| compound | symmetry | theory | r2SCAN band gap before spin-orbit correction [eV] | measured |
|---|---|---|---|---|
| RbLiAc2O4 | Cmcm | DFT-r2SCAN | 3.51 | - |
| HO6P2Rb | C2/c, #15 | DFT-r2SCAN | 6.13 | - |
| LiNaO4Se | I-4, #82 | DFT-r2SCAN | 4.89 | - |
| Sr2V2O4(SeO3)3 | P21/c | DFT-r2SCAN | 2.77 | band gap 2.96 eV (powder, UV-vis diffuse reflectance) |
| O6Pb2TeZn | C2/m, #12 | DFT-r2SCAN | 2.03 | - |
| HfS3 | P21/m | DFT-r2SCAN | 1.44 | band gap 2.45 eV (monoclinic P2_1/m, single crystal, UV-VIS absorption) |
| CaGeO5Zr | C2/c, #15 | DFT-r2SCAN | 4.54 | - |
| LiYSiO4 | Pnma | DFT-r2SCAN | 5.56 | - |
| hydrazine borane (BH7N2) | - | DFT-r2SCAN | 6.27 | - |
| ordered CaSn0.5Ge0.5Te2 | P2/m, #10 | DFT-r2SCAN | 1.33 | - |
| C4H4N4O2Zn | P21/c | DFT-r2SCAN | 5.28 | - |
| Cs3RbAg2Sb2 | Pm | DFT-r2SCAN | 1.37 | - |
| ZnGeF4 | P-1 | DFT-r2SCAN | 4.42 | - |
| Ba4ClGe3NaS10 | P6_3, #173 | DFT-r2SCAN | 2.34 | band gap 3.49 eV |
| Tl3SeBr | C2/m | DFT-r2SCAN | 0.61 | - |
| F8NaSr2Y | I-4m2, #119 | DFT-r2SCAN | 7.56 | - |